We ran N12 on rock-salt InTe (uniaxial [111] strain of -1%) and found that its average volume per atom is 29.5 Å³/atom. As measured, unstrained InTe (Fm-3m) has a volume of 29.22 Å³/atom (diffraction).
When Hf6GeAs3P2 [C2/m] is calculated with r2SCAN, the shortest Hf–P bond length is 2.56 Å, the shortest Hf–Ge bond length is 2.66 Å and the shortest Hf–As bond length is 2.69 Å.
We ran r2SCAN+rVV10 on C$_{17}$H$_{17}$BrO$_{3}$ [P$\bar{1}$] and found that its DOS effective mass m$_{d}$* of the conduction band is 6.2 m0, its electron effective density of states (Nc) at 300 K is 3.8e+20 cm⁻³, its energy distance from the lowest conduction band to the next is 0.08 eV, its hole eff. mass is 8.1 m0, its hole DOS effective mass is 6.0 m0 and its valence-band effective DOS at 300 K is 3.7e+20 cm⁻³.
When the Ca-Pd compound Ca$_{3}$Pd$_{4}$ [R$\bar{3}$] is calculated with r2SCAN, the maximum ρλ over the transport axes is 21.0 ×10⁻¹⁶ Ω m².
When the cesium cerium cadmium fluoride Cs$_{2}$CeCd$_{3}$F$_{12}$ [R$\bar{3}$m] is calculated with HSE06, the calculated bandgap energy is 2.96 eV.
We ran HSE06+SOC on the barium tin telluride BaSn$_{3}$Te$_{4}$ [Cmmm] and found that its c-axis electrical conductivity per relaxation time σ/τ of the undoped material at 300 K is 0.00021 ×10¹⁸ per Ω m s, its c-axis electrical conductivity per relaxation time σ/τ of the undoped material at 600 K is 0.036 ×10¹⁸ per Ω m s and its c-axis electrical conductivity per relaxation time σ/τ of the undoped material at 900 K is 0.32 ×10¹⁸ per Ω m s.
When YSc3Ag4 [P4/mmm] is calculated with r2SCAN, the maximum ρλ over the transport axes is 14.4 ×10⁻¹⁶ Ω m².
We ran r2SCAN+rVV10 on Sn$_{2}$GeAs$_{4}$ [P$\bar{4}$2$_{1}$m] (spin-restricted) and found that its enthalpy of formation is -0.02 eV/atom.
When the platinum iridium telluride PtIrTe$_{4}$ [P2/m] is calculated with r2SCAN+rVV10, the total DOS at the Fermi energy calculated with SOC is 0.24 per eV per atom.
We ran r2SCAN+rVV10 shifted to the HSE06 gap on BiAl2Te4 [I4/m, No. 87] and found that its calculated absorption edge offset above E$_{g}$ is 0.21 eV, its direct absorption onset at α = 10 μm⁻¹ is 2.65 eV, its direct absorption coefficient at 589 nm is 4.0 per μm and its ideal solar cell efficiency for a 0.5 μm thick absorber with direct absorption only is 26.9 %.
We ran r2SCAN with HSE06 band edges on In on Sn's site in Heusler Ru2TiSn [Fm-3m] (in the growth that favours it most) (remark: Its formation energy is below zero at every Fermi level, so either the crystal takes up this defect in bulk, or a competing phase that would limit it isn't listed) and found that its formation energy (E$_{F}$ = E$_{g}$/2) is -0.73 eV.
We ran r2SCAN on the Rh-Ga compound RhGa$_{2}$ [Cmcm] and found that its reflectivity at 450 nm is 50 %, its reflectivity at 550 nm is 47 %, its reflectivity at 633 nm is 45 % and its reflectivity at 650 nm is 46 %.